Mo$_3$Al$_2$C (P4$_1$32, no. 213) by DFT-r2SCAN -> nearest neighbours (Mo–C) 2.15 Å, nearest neighbours (Al–Al) 2.55 Å
Ca$_3$Au$_3$Ga$_8$ (C2/m, no. 12) by DFT-r2SCAN -> reflectance (450 nm) 60 %, reflectance (550 nm) 62 %, reflectance (633 nm) 66 %, reflectance (650 nm) 66 %
Cd$_2$AlSbSe$_2$ (R3m, no. 160) by r2SCAN+rVV10 -> formation energy -0.58 eV per atom
chalcopyrite ZnSnN$_2$ by HSE06 + spin-orbit coupling -> undoped Seebeck coefficient with scattering by density of states (900 K) -608 μV/K
InGa7N8 (Cm), In 3d5/2 core level by DFT-HSE06 -> binding energy from the valence band top 439.93 eV
AuSb (Fm$\bar{3}$m, no. 225) by DFT-r2SCAN -> mean Bader charge (Au) -0.56 e, mean Bader charge (Sb) 0.56 e
InTaO$_4$ (Pnc2, no. 30) by DFT-r2SCAN -> bulk over shear modulus 2.52, longitudinal sound speed 5.81 km/s, transverse sound speed 2.96 km/s, mean sound speed 3.32 km/s, Debye temperature 430 K, minimum lattice thermal conductivity 1.2 W/(m K)
CsLuScF$_7$ (Amm2, no. 38) by DD-r2SCANH -> computed smallest direct gap 11.88 eV
CaV$_2$O$_4$ (P2$_1$/m, no. 11) by r2SCAN+U and HSE06 -> static dielectric constant 11.7
VPd$_5$P (P4/mmm, no. 123) by r2SCAN + spin-orbit coupling -> spin magnetisation 0.25 T
TaNb2Mo3 (P4/mmm) by DFT-r2SCAN -> lattice constant a 3.219 Å, lattice constant c 9.653 Å
Cs$_2$MnPo$_2$ (Ibam, no. 72) by r2SCAN+rVV10 -> electron effective mass 0.29 electron masses
Al$_2$(SeO$_4$)$_3$ (R$\bar{3}$, no. 148) by DFT-r2SCAN -> lattice thermal conductivity along a at 300 K by the Boltzmann equation in r2SCAN 2.53 W/(m K), lattice thermal conductivity along b at 300 K by the Boltzmann equation in r2SCAN 2.53 W/(m K), lattice thermal conductivity along c at 300 K by the Boltzmann equation in r2SCAN 2.06 W/(m K), free path beyond which half of the heat is carried at 300 K by the Boltzmann equation in r2SCAN 24.8 nm, mean lattice thermal conductivity with one isotope of each element at 300 K by the Boltzmann equation in r2SCAN 2.38 W/(m K), share of the heat-carrying phonons' scattering that is by four-phonon collisions at 300 K by the Boltzmann equation in r2SCAN 20.0 %
CaBe$_2$P$_2$ (P$\bar{3}$m1, no. 164), holes by r2SCAN + spin-orbit coupling (remark: The undoped crystal's own electrons and holes change the coefficient by 10 μV/K or more up to 10¹⁸ per cm³ at 900 K, and the second set's often at heavier doping and lower temperature too. Those values hang on the gap, and on giving electrons and holes the same relaxation time. r2SCAN usually makes a gap too narrow. HSE06 gives these bands a gap of 1.36 eV) -> highest power factor over relaxation time (300 K) 6.2 ×10¹⁰ W/(m K² s), highest power factor over relaxation time (600 K) 17 ×10¹⁰ W/(m K² s), highest power factor over relaxation time (900 K) 31 ×10¹⁰ W/(m K² s)
TiSiO4 (F-43m), neutral Si vacancy, 24-atom cell by r2SCAN+rVV10 -> net spin moment of the cell 4 μB, largest spin moment on one atom 0.791 μB
CaCoIn6 (P4/mmm) by DFT-r2SCAN -> states at the Fermi level 0.46 per eV per atom
GaAlP$_2$ (P$\bar{4}$m2, no. 115), n-type conduction by HSE06 + spin-orbit coupling -> Seebeck coefficient at 300 K (doping 1e+18 per cm³) -502 μV/K, Seebeck coefficient at 300 K (doping 1e+19 per cm³) -307 μV/K, Seebeck coefficient at 300 K (doping 1e+20 per cm³) -134 μV/K, Seebeck coefficient at 300 K (doping 1e+21 per cm³) -40 μV/K
Zn2SeS (R3m), (11-20) surface by r2SCAN+rVV10 -> surface ionization energy 6.08 eV
BeInF$_5$ (C2/c, no. 15) by DFT-r2SCAN -> electron density of states mass 0.67 m_e, effective density of conduction states at 300 K 1.4e+19 per cm³, distance to the next conduction band 2.60 eV, hole mass 4.6 m_e, hole density of states mass 4.9 m_e, effective density of valence states at 300 K 2.7e+20 per cm³
rutile MgF2 (P42/mnm), -3% biaxial strain in the (001) plane by PBEsol+D3 (remark: without LO-TO splitting) -> highest zone-center phonon 561 cm⁻¹; vs measured: unstrained MgF2 (rutile, P42/mnm): highest zone-centre phonon 511.2 cm⁻¹ (single crystal, 300 K, Raman spectroscopy)
PdRuO$_4$ (Cmmm, no. 65) by DFT-r2SCAN -> reflectance (450 nm) 49 %, reflectance (550 nm) 45 %, reflectance (633 nm) 38 %, reflectance (650 nm) 38 %
YScTe$_3$ (P2$_1$/m, no. 11) by r2SCAN+rVV10 -> energy above hull 42 meV/atom, cohesive energy 4.73 eV/atom, density 5.28 g/cm³, formation energy with spin-orbit coupling -1.512 eV/atom
Pb$_3$ZrTi$_2$O$_9$ (Cm, no. 8) by GW (G0W0@r2SCAN) -> computed band gap 3.83 eV
Li$_{10}$Ni$_9$Ta$_4$O$_{24}$ (P1, no. 1) by DFT-r2SCAN -> magnetic moment 0.04 μB per atom
melt-quenched amorphous Ge$_{11}$As$_{40}$Te$_{49}$ by r2SCAN+rVV10 (remark: a learned potential made the glass; this method failed its lab check; its conductivities tend to be low) -> Allen-Feldman thermal conductivity at 300 K 0.132 W/(m K), thermal diffusivity at 300 K 0.105 mm²/s
BaMgGe (P4/nmm, no. 129), n-type conduction by HSE06 + spin-orbit coupling -> Seebeck coefficient at 600 K (doping 1e+18 per cm³) 25 μV/K, Seebeck coefficient at 600 K (doping 1e+19 per cm³) 24 μV/K, Seebeck coefficient at 600 K (doping 1e+20 per cm³) 15 μV/K, Seebeck coefficient at 600 K (doping 1e+21 per cm³) -34 μV/K
Mn$_5$SnO$_{12}$ (C2/m, no. 12) by r2SCAN+U+rVV10 -> computed band gap 1.94 eV
rhombohedral Ag₂I₆O₁₈Ti (R3̄) by DFT-r2SCAN -> mean phonon frequency (Ag) 55 cm-1, mean phonon frequency (Ti) 294 cm-1, mean phonon frequency (I) 189 cm-1, mean phonon frequency (O) 406 cm-1
Zr$_2$FeZn (P4/mmm, no. 123) by DFT-r2SCAN -> reflectance (450 nm) 50 %, reflectance (550 nm) 48 %, reflectance (633 nm) 49 %, reflectance (650 nm) 49 %
Sc$_2$O$_3$ (Immm, no. 71), spin polarization neglected by r2SCAN+U -> volume 12.5 Å³ per atom; vs measured: Sc2O3 (Ia-3): volume 11.92 Å³/atom (diffraction)
inverse spinel Ni$_2$FeS$_4$ (Imma, no. 74) by r2SCAN + spin-orbit coupling -> spin magnetisation 0.15 T
SbF3 (Ama2), at 0.5 GPa by r2SCAN+D3(BJ) (remark: without LO-TO splitting) -> highest zone-center phonon 575 cm⁻¹